{"formula": "zinc oxide (ZnO)", "case": "-0.5% uniaxial strain along [1-100]", "xc": "DFT (PBEsol)", "softest optical mode frequency at q = 0 (negative if unstable) [cm⁻¹]": 87.78, "mean κ_lat (T = 300 K) [W/m-K]": 46.55, "κ_L (⊥ c, 300 K) [W/m-K]": 44.87, "c-axis phonon thermal conductivity κ_ph at T = 300 K [W/m-K]": 49.91, "average lattice thermal conductivity of the isotopically pure crystal at 300 K [W/m-K]": 51.66, "expt.": "unstrained ZnO (P63mc): thermal conductivity = 54 W/(m K) (300 K, handbook value), thermal conductivity = 54 W/(m K) (single crystal, along c, 300 K); unstrained ZnO (wurtzite, P63mc): thermal conductivity = 60 W/(m K) (in the basal plane)"}
{"formula": "CaInSCl", "sg": "No. 160", "xc": "r2SCAN+rVV10", "remark": "without LO-TO splitting", "ω_max(Γ) [cm⁻¹]": 269}
{"formula": "Ba4AgInI2", "sg": "No. 10", "xc": "r2SCAN+rVV10", "calculated E_gap with SO coupling [eV]": 0.00}
{"formula": "amorphous Al77La23 oxide", "xc": "r2SCAN+rVV10", "remark": "a learned potential made the glass", "mass density [g/cm³]": 4.07}
{"formula": "Al3BN4", "sg": "No. 8", "case": "mobile electrons", "xc": "r2SCAN + spin-orbit coupling", "thermopower at 300 K for a doping level of 1e+18 cm⁻³ [uV/K]": -410, "thermopower at 300 K for a doping level of 1e+19 cm⁻³ [uV/K]": -220, "thermopower at 300 K for a doping level of 1e+20 cm⁻³ [uV/K]": -79, "thermopower at 300 K for a doping level of 1e+21 cm⁻³ [uV/K]": -41}
{"formula": "aluminum vanadate (AlVO4)", "sg": "No. 2", "case": "point defect O_i", "xc": "r2SCAN with HSE06 band edges", "unpaired electron count at charge +3": 1, "unpaired electron count at charge +2": 0.00, "unpaired electron count at charge +1": 1, "unpaired electron count at charge 0": 0.00, "unpaired electron count at charge -1": 1, "unpaired electron count at charge -2": 0.00}
{"formula": "K2Tl3InBr6", "sg": "No. 12", "xc": "r2SCAN+rVV10", "energy spacing of the two uppermost valence bands [eV]": 1.05}
{"formula": "C5H9CdClN2S3", "sg": "No. 2", "xc": "r2SCAN+rVV10 shifted to the HSE06 gap", "static refractive index n(0)": 1.80, "optical permittivity ε_opt": 3.25, "refractive index at 589 nm": 1.84, "optical anisotropy Δn in the long-wavelength limit": 0.280, "589 nm birefringence": 0.315, "reciprocal dispersive power": 28}